Calculated properties

When sodium metasilicate (space group Cmc2_1, #36) is calculated with DD-RSH-CAM, the theoretical bandgap energy is 8.52 eV.

We ran r2SCAN+rVV10 and r2SCAN on CaAl2Si2-type BaMg2As2 (space group P-3m1) and found that its average ħω_LO is 26 meV.

When Zn2CoO4 (space group P4122) (at 300 K) is calculated with r2SCAN+U, the frequency at which the normalised accumulated lattice thermal conductivity for 100 nm crystallites reaches 50% is 74 cm⁻¹ and the frequency at which the normalised accumulated lattice thermal conductivity for 100 nm crystallites reaches 90% is 172 cm⁻¹.

When TaNiTe2 (space group P3m1, #156) is calculated with r2SCAN+rVV10, the magnetisation μ_0M is 0.076 T and the spin polarization at the Fermi level is -13 %.

When the Ba5SnS6 (010) surface (space group C2/m, #12) (19.9 Å film) is calculated with SCAN+rVV10, the theoretical bandgap energy is 2.05 eV.

In experiments on GeS (Pnma), the volume is 20.48 Å³/atom (diffraction). We ran r2SCAN+rVV10 on germanium monosulfide (space group R-3m, #166) and found that its volume is 21.3 Å3/atom.

When ZrGaAl (space group Pnma) is calculated with r2SCAN, the K_0 is 119 GPa.

When UB4O8 (space group C2/c, #15) is calculated with r2SCAN+U, the elastic stiffness C44 is 119 GPa, the elastic stiffness C55 is 148 GPa, the elastic stiffness C66 is 110 GPa, the elastic stiffness C15 is 6.3 GPa, the elastic stiffness C25 is -3.2 GPa and the elastic stiffness C35 is 11.0 GPa.